1. Pd5Se (C2/m): r²SCAN mean atomic volume 15.4 A^3/atom
2. Rb2AgSnBr5 (Cmc2_1): r²SCAN+rVV10 mean atomic volume 32.9 A^3/atom
3. CuIn (P63/mmc), -3% uniaxial strain along [1-100]: HSE06 (remark: doubtful: the k-mesh, or the interpolation on it, may be too coarse) mean atomic volume 19.1 A^3/atom
4. Ni2MoS5 (P-6m2): r²SCAN+rVV10 mean atomic volume 16.4 A^3/atom
5. Ti2O3 (Cm): r²SCAN+U mean atomic volume 11.0 A^3/atom; vs experiment: Ti2O3 (R-3c): volume = 10.53 Å³/atom (diffraction)
6. Sc2Se2Te (Immm): MACE-MPA-0 (machine-learned potential) mean atomic volume 27.3 A^3/atom
7. Ga4AlP4Sb (Imm2): r²SCAN mean atomic volume 21.8 A^3/atom
8. MnRh4 (I4/m): r²SCAN mean atomic volume 13.7 A^3/atom
9. Pa3AsN4 (Cmcm): r²SCAN mean atomic volume 16.8 A^3/atom
10. Na2AsPS4 (P1), uniaxially strained by +2% along [001]: r²SCAN+D3(BJ) mean atomic volume 22.5 A^3/atom
11. TaMo2O6 (P4_2/mnm): r²SCAN mean atomic volume 11.5 A^3/atom
12. Fr2BiCuCl6 (Fm-3m): r²SCAN+rVV10 mean atomic volume 28.7 A^3/atom
13. VMnCoGa (F-43m): r²SCAN mean atomic volume 12.3 A^3/atom
14. SeS (P3_121): r²SCAN mean atomic volume 28.4 A^3/atom
15. In5Ga3P4As4 (Cm), under biaxial strain of +1.5% in the (010) plane: PBEsol mean atomic volume 25.1 A^3/atom
16. CoPtAgCu (Pmm2): r²SCAN mean atomic volume 14.1 A^3/atom
17. K5Sr4Ta5Tc4O27 (P4/mmm): r²SCAN mean atomic volume 12.7 A^3/atom
18. C6H4F4Br2P2 (P-1), under 3 GPa pressure: HSE06+D3 mean atomic volume 13.2 A^3/atom
19. AgSbSe3 (C2/m): PBEsol mean atomic volume 26.4 A^3/atom
20. BeAlO(PO4) (Pnma): r²SCAN mean atomic volume 9.4 A^3/atom
21. LaNi3Ir2 (Cmmm): r²SCAN mean atomic volume 15.4 A^3/atom
22. SiTe2 (I4/mcm), under 1.5 GPa pressure: PBEsol mean atomic volume 24.3 A^3/atom
23. Pb3CdTeSe3 (Pm-3m): r²SCAN+rVV10 mean atomic volume 29.1 A^3/atom
24. ScTaCoRu (F-43m): r²SCAN mean atomic volume 15.4 A^3/atom
25. Cd3Zn2Te4Se (Cm): r²SCAN mean atomic volume 31.1 A^3/atom
26. Ca2AlPN4 (P2_1/m): HSE06 mean atomic volume 11.5 A^3/atom
27. C2H7I3N2O2 (P2_1/c): r²SCAN+rVV10 mean atomic volume 15.5 A^3/atom; vs experiment: volume = 15.95 Å³/atom (100 K, diffraction)
28. Ag2NiAu (P4/mmm), under 4.5 GPa pressure: PBEsol mean atomic volume 14.7 A^3/atom
29. Ti3MoW2Ge2Si (Amm2): r²SCAN mean atomic volume 15.4 A^3/atom
30. CaPt5 (P6/mmm): r²SCAN mean atomic volume 18.1 A^3/atom
31. CaGeO2(OH)2 (Cc): r²SCAN mean atomic volume 10.5 A^3/atom
32. TiTa3C4 (Pm-3m): r²SCAN mean atomic volume 10.9 A^3/atom